Reported measurements

When K3Ga13 (Cmcm, Z = 8, diffraction) is measured, the volume of the conventional unit cell is 2953 Å³, or 23.07 Å³ per atom.
Researchers measured Tl9GdTe6 (I4/m, 32 atoms per cell, 295 K, powder X-ray diffraction) and found that its volume of the conventional unit cell is 1028 Å³, or 32.12 Å³ per atom.
Researchers measured CrP (Pnma, Z = 4) and found that its volume of the conventional unit cell is 100.4 Å³, or 12.54 Å³ per atom.
When Rb2PtCl6 (K2PtCl6 type (J1_1), Fm-3m, Z = 4) is measured, the volume of the conventional unit cell is 970.3 Å³, or 26.95 Å³ per atom.
When USi3 (Pm-3m, Z = 1, diffraction) is measured, the volume of the conventional unit cell is 65.74 Å³, or 16.44 Å³ per atom.
When SiC (cubic, F-43m, Z = 4) is measured, the volume of the conventional unit cell is 82.2 Å³, or 10.27 Å³ per atom.
When Ca2Ni7 (Gd2Co7 type, R-3m, hexagonal axes, Z = 6, X-ray diffraction) is measured, the volume of the conventional unit cell is 783.5 Å³, or 14.51 Å³ per atom.
When MgCO3 (calcite type, R-3c, hexagonal axes, Z = 6, 300 K, hexagonal setting, energy-dispersive powder XRD) is measured, the volume of the conventional unit cell is 279.7 Å³, or 9.32 Å³ per atom.
When Sm2Ge2Ru (C2/m, Z = 4, diffraction) is measured, the volume of the conventional unit cell is 427 Å³, or 21.35 Å³ per atom.
When GaPd (FeSi type, P213, Z = 4) is measured, the volume of the conventional unit cell is 116.9 Å³, or 14.62 Å³ per atom.
When Sr2RuO4 (K2NiF4 type, I4/mmm, 14 atoms per cell) is measured, the volume of the conventional unit cell is 191.1 Å³, or 13.65 Å³ per atom.
When Cr2Te3 (trigonal Cr2S3 type, P-31c, Z = 4, second of three samples) is measured, the volume of the conventional unit cell is 482 Å³, or 24.10 Å³ per atom.